Calculated properties

Pb8PtCs6 (space group R-3) | r2SCAN+rVV10, from the Fermi surface | ⟨ωp⟩ 1.68 eV
rutile zinc fluoride, at a pressure of 3 GPa | GGA-PBEsol | ΔV/V -2.519 %
Li2B2O (space group R-3m) | GGA-PBE | magnetic moment 0.0 μ_B/atom
uranium trioxide (space group Pnma), spin-restricted | r2SCAN meta-GGA | average volume per atom 14 Å^3/atom; vs experiment: UO3 (Pm-3m): volume = 17.82 Å³/atom (diffraction)
TaU2C3 (space group R-3m) | BEEF-vdW | volumetric mass density 14.25 g cm⁻³ | density of states at the Fermi level 1.07 per eV per atom
Ti2SbN (space group P63/mmc) | r2SCAN meta-GGA | ΔHf -1.2 eV atom⁻¹
CsF3 (space group Pnnm) | HSE06 hybrid DFT | calculated minimum direct band gap 4.27 eV
ZnMgO2 (space group C2/m), neutral missing Zn atom (VZn) (site 1 of 2), 24-atom cell, chemical potentials of the pure elements | r2SCAN meta-GGA | E_f 5.0 eV
chromia (space group R-3c) | r2SCAN+U | effective mass of electrons 2.86 m_0
Ni9Sb4As6 (space group P21/m) | r2SCAN meta-GGA | calculated bandgap 0.0 eV
Nb2RuC (space group P63/mmc) | GGA-PBE | mean density of states in a window of roughly ±0.2 eV centred on EF 0.624 states/eV per atom
B2 ZrRu (space group Pm-3m), -3% biaxial strain in the (001) plane | PET-MAD-S 1.6 (machine-learned potential) | minimum optical phonon frequency ω_min at the Γ point (imaginary modes negative) 187.6 cm⁻¹